## KSbI4 in C2/m
r2SCAN+rVV10 results
bandgap pressure coefficient α_P: -28.9 meV/GPa
calculated derivative of the band gap with respect to ln V: 0.36 eV
calculated V(∂E_g^dir/∂V): 0.04 eV
K: 12.3 GPa

## monoclinic Pd2GeSe6 in C2/m, no. 12
HSE06+D3(BJ) results
calculated bandgap energy: 0.0 eV

## monoclinic Cu2ZnSiTe3S in Cm, no. 8, electrons
r2SCAN with spin–orbit coupling results
remark: The undoped crystal's own electrons and holes change the coefficient by 10 μV/K or more up to 10¹⁸ per cm³ at 600 K and up to 10¹⁹ at 900 K, and the second set's often at heavier doping and lower temperature too. Those values hang on the gap, and on giving electrons and holes the same relaxation time. r2SCAN usually makes a gap too narrow. HSE06 gives these bands a gap of 1.02 eV
highest power factor normalised by the relaxation time at room temperature: 4.4 ×10¹⁰ W/(m K² s)
highest power factor normalised by the relaxation time at 600 K: 16 ×10¹⁰ W/(m K² s)
highest power factor normalised by the relaxation time at 900 K: 30 ×10¹⁰ W/(m K² s)

## rhombohedral CuF3 in R-3c, no. 167, +1.2% biaxial strain parallel to (10-10)
PBEsol+DMFT results
maximum long-time d-shell magnetic moment in the paramagnetic phase: 1.784 Bohr magnetons
maximum short-time (τ = 0) d-shell moment: 1.835 Bohr magnetons

## LiSeF5 in Cc, self-trapped hole
r²SCAN results
polaron self-trapping energy: 1.55 eV
level position above the VBM: 3.64 eV
structural distortion energy ΔE_dist: 2.09 eV

## rhombohedral DyH2I in R-3m, no. 166
r2SCAN+rVV10 results
remark: 4f levels left out
E_hull: 2 meV/atom
ρ: 6.91 g/cm3
heat of formation with spin-orbit effects included: -1.064 eV/atom

## monoclinic Sr2Ru2Ga2C in C2/m, no. 12
r²SCAN results
electric field gradient V_zz at C: -3.30 ×10²¹ V/m²
EFG asymmetry parameter η at the C site: 0.22

## cubic sodium chloride (100) with a tetragonal Sr2ZnN2 (001) overlayer
r2SCAN+rVV10 with HSE06 band edges results
valence band offset of the film with respect to the substrate: 3.84 eV
conduction band offset of the film with respect to the substrate: -1.23 eV

## tetragonal Ba2HfS4 (001) with a cubic scandium nitride (100) overlayer
r2SCAN+rVV10 with HSE06 band edges results
valence band offset of the film with respect to the substrate: 1.31 eV
conduction band offset of the film with respect to the substrate: 0.614 eV

## tetragonal TaAgPtNi in I-4m2, no. 119
r²SCAN results
ρ_0λ within the basal plane: 9.229 10⁻¹⁶ Ω m²
c-axis resistivity–mean free path product: 47.48 10⁻¹⁶ Ω m²

## orthorhombic RbGdZnTe3 in Cmcm, no. 63
r2SCAN+rVV10 results
total magnetic moment per atom: 0.0 μB per atom

## Nb4Rh4As3P in Pm
r2SCAN+rVV10 results
remark: doubtful: it includes the strain energy of another functional's geometry
formation energy from the elements: -0.8 eV/atom

## monoclinic Zn4SiS6 in Cc, no. 9
r²SCAN results
E_hull: 70 meV/atom
energy of cohesion: 3.42 eV/atom
ρ: 3.69 g/cm3

## orthorhombic Ba2In2O5, +0.5% biaxial strain parallel to (001)
GGA-PBEsol results
volume per atom: 17 A^3/atom
lab value: unstrained Ba2In2O5 (Ima2): volume 16.97 Å³/atom (diffraction)

## breyite (CaSiO3)
r²SCAN results
rms atomic displacement of calcium per Cartesian direction at 298 K: 0.088 Å
rms atomic displacement of silicon per Cartesian direction at 298 K: 0.073 Å
rms atomic displacement of oxygen per Cartesian direction at 298 K: 0.090 Å

## Hg3VSe2F6 in C2/m
r2SCAN+U+rVV10 results
average Hg Bader charge: 0.69 e
average V Bader charge: 2.44 e
average Se Bader charge: -0.14 e
average F Bader charge: -0.70 e

## tetragonal Pt4Pd6LiAg in I4/mmm, no. 139
r2SCAN+rVV10 results
formation energy from the elements: -0.1 eV/atom

## hexagonal Cu3Sn in P63/mmc, no. 194, dilute Bi solute
r²SCAN results
remark: it replaces Sn
dissolution energy at saturation: 0.86 eV
solute relaxation volume: 6.8 Å³ per solute atom

## rhombohedral Rb10Ag3O4 in R-3m, no. 166
r2SCAN+rVV10 results
minimum ħω_p over polarizations: 0.31 eV
principal plasma energy ratio ħω_p,mid/ħω_p,max: 1
flat-surface solar absorptance: 59 %
daylight transmittance at a film thickness of 10 nm: 92 %
plasmonic figure of merit −ε′/ε″ at 633 nm: 0.08
R at 633 nm: 29 %

## RbScW2O8 in P-3m1
r²SCAN results
volume per atom: 19 A^3/atom

## cubic V6CoPt in Pm-3, no. 200
r²SCAN results
total magnetic moment per atom: 0.1 μB per atom

## hexagonal Ba5Bi3 in P63/mcm, no. 193
r2SCAN+rVV10 results
remark: may be too low, without LO-TO splitting
highest lattice vibrational frequency: 117 cm^-1

## tetragonal Ta4W5Mo in P4/mmm, no. 123, substitutional Zr on the Ta site (site 1 of 2), on 1 of 16 sublattice sites
r²SCAN results
density of electronic states g(E) within roughly 0.4 eV on either side of the Fermi level: 0.618 states/eV per atom

## C40 CrSi2, substitutional P on the Si site
HSE results
(+/0) CTL above the VBM: 1.03 eV
donor ionization energy (+/0): 0.35 eV

## rhombohedral Zn2SnSiO6 in R3, no. 146
SevenNet-l3i5+D3(BJ) (machine-learned potential) results
minimum optical phonon frequency ω_min at the Γ point (imaginary modes negative): 110.2 cm^-1

## 2H-WTe2, interstitial H atom
r2SCAN+rVV10 with HSE06 band edges results
ZPL energy for hole capture by the 0 charge state: 0.90 eV
lattice reorganization energy λ (h⁺ capture, initial q = 0): 0.37 eV
vertical emission energy for radiative hole capture by the 0 state: 0.53 eV
emission bandwidth at room temperature for hole capture by a center of charge 0: 0.33 eV

## tetragonal InAlP2 in I-42d, no. 122, +3% biaxial strain in (001), no Poisson relaxation
GFN1-xTB (tight binding) results
E(ε) − E(0): 18.82 meV/atom
mean in-plane stress (negative in compression): 3.958 GPa

## Li8SnO6 in R-3, at 300 K
r²SCAN results
lattice thermal conductivity κ_L of an individual 100 nm crystallite along the a axis: 4.0 W/(m K)
b-axis lattice thermal conductivity of a single 100 nm grain: 4.0 W/(m K)
intragranular κ_lat along the c axis (grain size 100 nm): 4.6 W/(m K)

## tetragonal SmGa6 in P4/nbm, no. 125
r²SCAN results
Sm 5d partial density of states at the Fermi level per eV per Sm atom: 0.23
Ga 4s partial density of states at the Fermi level per eV per Ga atom: 0.025
Ga 4p partial density of states at the Fermi level per eV per Ga atom: 0.070

## orthorhombic P4Se5 in Pna21, no. 33, (010) surface
r2SCAN+D4 results
remark: perhaps lowered by a distortion
surface energy: 0.1 J/m^2

## monoclinic CaLa8Ir4 in C2/m, no. 12
r²SCAN results
44 component of the elastic stiffness tensor in Voigt notation: 18.4 GPa
55 component of the elastic stiffness tensor in Voigt notation: 9.3 GPa
66 component of the elastic stiffness tensor in Voigt notation: 12.2 GPa
15 component of the elastic stiffness tensor in Voigt notation: 1.8 GPa
25 component of the elastic stiffness tensor in Voigt notation: 7.2 GPa
35 component of the elastic stiffness tensor in Voigt notation: 3.0 GPa

## tetragonal AgGaSiS4 in I-4, no. 82
r2SCAN shifted to the HSE06 gap results
E_onset (direct absorption, α = 1/μm): 3.91 eV
calculated absorption onset energy minus bandgap: 0.35 eV
E_onset (direct absorption, α = 10/μm): 4.07 eV
absorption coefficient at 589 nm from direct transitions: 0.00 per μm
limiting efficiency of a 0.5-micrometre-thick solar cell based on the direct absorption spectrum: 0.1 %